DFT results

NaInSe2(11-20) [R-3m]/RbTmS2(10-14) [R-3m] heterostructure, fit 2 by r2SCAN+rVV10 with HSE06 band edges (remark: 4f levels left out) → hole barrier from the film into the substrate -0.168 eV, electron barrier from the substrate into the film -1.57 eV
V6Pb2BaO18 in #5 by vdW-DF2 (remark: doubtful: it includes the strain energy of another functional's geometry) → mixing energy relative to BaV2O6 and PbV2O6 in the C222 structure -1.576 meV atom⁻¹
SrAg2SnSe4 in I222 by HSE06 + SOC → thermopower of the undoped material at 300 K assuming DOS-proportional scattering -421 uV/K, thermopower of the undoped material at 600 K assuming DOS-proportional scattering -212 uV/K, thermopower of the undoped material at 900 K assuming DOS-proportional scattering -119 uV/K
Bi3Ga5O12 in Ia-3d, Sn on Bi's site by r2SCAN with HSE06 band edges → luminescence band width at 300 K for capture of an electron by the defect with charge 0 0.65 eV
Al4AuPt in #123 by r2SCAN → λ 0.39, relative contribution of the three lowest phonon branches to λ 34 %, superconducting Tc 0.24 K, anisotropic superconducting transition temperature 0.24 K, Tc (McMillan) 0.32 K, superconducting transition temperature from the Allen–Dynes formula 0.32 K
YLa3O6 in #148, O vacancy, site 18f at 0.03 0.21 0.41 by r2SCAN with HSE06 band edges (remark: further charges may be stable) → ZPL for capture of a valence-band hole (initial charge state +1) 2.94 eV, lattice relaxation energy for hole capture by the +1 charge state 0.73 eV, average phonon energy for hole capture in charge state +1 49 meV, lower bound on the electron–phonon coupling strength (Huang–Rhys S) for hole capture at defect charge +1 15.0, classical hole capture barrier (q = +1) 1.69 eV, photoluminescence peak energy for radiative recombination of a valence-band hole with the defect in charge state +1 2.22 eV
Hf2Se3 in C2/m by r2SCAN → average volume per atom 22.5 Å^3/atom
Zr3Cu4Si4 in Immm by r2SCAN → unscreened Drude plasma frequency ħω_p 3.72 eV, smallest principal value of unscreened ħω_p 3.57 eV, first (lowest) plasmon energy 17.37 eV, solar-weighted absorptance of an optically thick sample 48 %, visible light transmittance of a 10 nm film 25 %, width of the photon-energy range with hyperbolic dispersion 0.00 eV
GeO2 in #46, +2% uniaxial strain along [100] by PET-OMat-S (machine-learned potential) → average volume per atom 19.8 Å^3/atom [experiment: unstrained GeO2 (P42/mnm): volume 9.23 Å³/atom (diffraction)]
Eu2SrSbBr3 in #123 by r2SCAN+rVV10 → magnetic moment at the Eu site 6.90 Bohr magnetons, magnetic moment at the Sb site -0.07 Bohr magnetons
Ru6CoNi3 in P4mm by PBEsol+DMFT → largest long-lived d-shell local moment in the paramagnetic state 0.523 Bohr magnetons, instantaneous d-shell moment (maximum over sites) 1.584 Bohr magnetons, quasiparticle mass renormalization 1.454
Hf2SnSiO8 in Cmm2 by PET-OMat-S (machine-learned potential) (remark: without LO-TO splitting) → highest Γ-point phonon frequency 787 cm⁻¹